When antifluorite Na2S (Fm-3m) is calculated with vdW-DF-cx, the formation energy is -1.11 eV atom⁻¹. In the lab, it shows a formation enthalpy of -365 kJ/mol (298 K, thermochemical tables).
When tetragonal W2RhZn (P4/mmm) is calculated with r²SCAN, the formation energy is -0.18 eV atom⁻¹.
When trigonal GeGaSbSe (P3m1) is calculated with PET-OMat-S+D3(BJ) (machine-learned potential), the formation energy is -0.19 eV atom⁻¹.
We ran r2SCAN+rVV10 on triclinic C8H11N3O4Zn (P-1) and found that its formation energy is -0.46 eV atom⁻¹.
We ran r²SCAN on a configurationally random alloy of BeSe0.508S0.492 (F-43m) and found that its formation energy is -1.06 eV atom⁻¹.
We ran r2SCAN+rVV10 on triclinic NaMoRe2O6 (P-1) and found that its formation energy is -1.82 eV atom⁻¹.
When tetragonal AgAlS2 (P-4m2) is calculated with rSCAN (remark: doubtful: it includes the strain energy of another functional's geometry), the formation energy is -0.90 eV atom⁻¹.
We ran r2SCAN+rVV10 on cubic ordered Sn0.75Ge0.25Te (Pm-3m) and found that its formation energy is -0.20 eV atom⁻¹.
We ran r²SCAN on monoclinic HfZrTeSe (Pm) (superlattice with 1/1 periodicity) and found that its formation energy is -1.07 eV atom⁻¹.
When monoclinic PbCoPaO5 (C2/c) is calculated with r2SCAN+U, the formation energy is -2.34 eV atom⁻¹.
We ran r²SCAN on monoclinic MgB2S4O16 (C2/c) and found that its formation energy is -1.77 eV atom⁻¹.
We ran r²SCAN on CaAs2Se4 (P4/mmm) and found that its formation energy is -0.61 eV atom⁻¹.
We ran RPA@PBEsol on cubic IrRu (Pm-3m) (remark: doubtful: it includes the strain energy of another functional's geometry) and found that its formation energy is 0.57 eV atom⁻¹.
We ran r²SCAN on hexagonal La3Rh2Ga3 (P-62m) and found that its formation energy is -0.70 eV atom⁻¹.
We ran r²SCAN on Ga2TaSbO8 (P2/c) and found that its formation energy is -2.21 eV atom⁻¹.
When Mg2CdZnS4 (Cm) is calculated with vdW-DF-cx, the formation energy is -1.15 eV atom⁻¹.